## LiAcFeH6 (space group P3m1)
PBEsol results
mean electron effective mass: 0.86 electron masses

## Cs2NaAlBr6 (space group Fm-3m)
HSE06 results
mean electron effective mass: 0.35 electron masses

## wurtzite GaN (space group P63mc), S on N's site next to interstitial H
HSE06 results
metastable transition level above valence band (+2/+1): 2.96 eV
metastable transition level below conduction band (+2/+1): 0.24 eV
metastable transition level above valence band (+1/0): 1.40 eV
metastable transition level below conduction band (+1/0): 1.80 eV

## Rh2NiAl (space group P4/mmm)
r²SCAN results
field gradient Vzz (Al): 0.23 ×10²¹ V/m²
field gradient's asymmetry (Al): 0.00
quadrupole coupling size (Al): 0.822 MHz
highest NQR line (Al): 0.247 MHz

## Co4Ir3 (space group P-1)
r²SCAN results
plasma frequency: 4.97 eV
rms Fermi velocity: 3.61 ×10⁵ m/s
resistivity times mean free path: 8.40 ×10⁻¹⁶ Ω m²
lowest plasma frequency: 4.79 eV
highest plasma frequency: 5.17 eV
resistivity times mean free path along best axis: 7.88 ×10⁻¹⁶ Ω m²

## CsTbZnS3 (space group Cmcm)
r²SCAN+rVV10 results
remark: 4f levels left out
energy above hull: 0.0 meV/atom
density: 4.68 g/cm³

## Mn2Te3 (space group P63/mcm)
r²SCAN results
unscreened plasma energy of free electrons: 2.68 eV
least unscreened plasma energy over polarisations: 2.42 eV
lowest plasmon: 17.17 eV
plasmonic quality −ε1/ε2 at 633 nm: 0.12
sunlight absorbed by an opaque piece: 47 %
daylight through a 10 nm film: 43 %

## NiCoCrNbO6 (space group Pna21)
r²SCAN+rVV10 results
volume: 10.6 Å³ per atom

## CaBe2Ge2-type PrNi2As2
r²SCAN results
band centre from the Fermi level (filled shells, As 4p): -4.25 eV

## CrSbO2F6 (space group P-1)
r²SCAN+U+rVV10 results
elastic constant (C24): 2.8 GPa
elastic constant (C25): 0.0 GPa
elastic constant (C26): -4.6 GPa
elastic constant (C34): 1.3 GPa
elastic constant (C35): -7.2 GPa
elastic constant (C36): -2.1 GPa

## Ba4VN4 (space group P-1)
r²SCAN results
field gradient Vzz (V): -1.41 ×10²¹ V/m²
field gradient's asymmetry (V): 0.41
quadrupole coupling size (V): 1.78 MHz
highest NQR line (V): 0.374 MHz

## Ti2Ga (space group P-62m)
optPBE-vdW results
formation energy: -0.26 eV per atom
experiment: Ti2Ga (P63/mmc): formation enthalpy -117 kJ/mol (by high-temperature direct synthesis calorimetry)